DFT results

C15 HfZn2 [Fd-3m] (+0.8% biaxial strain in the (001) plane) was studied in LDA, where its mean atomic volume equals 15.1 A^3/atom. Measurements on unstrained HfZn2 (Fd-3m) find a volume of 16.34 Å³/atom (diffraction). Within r2SCAN, TiMoN [P4/nmm] is found to have a mean atomic volume of 11.8 A^3/atom.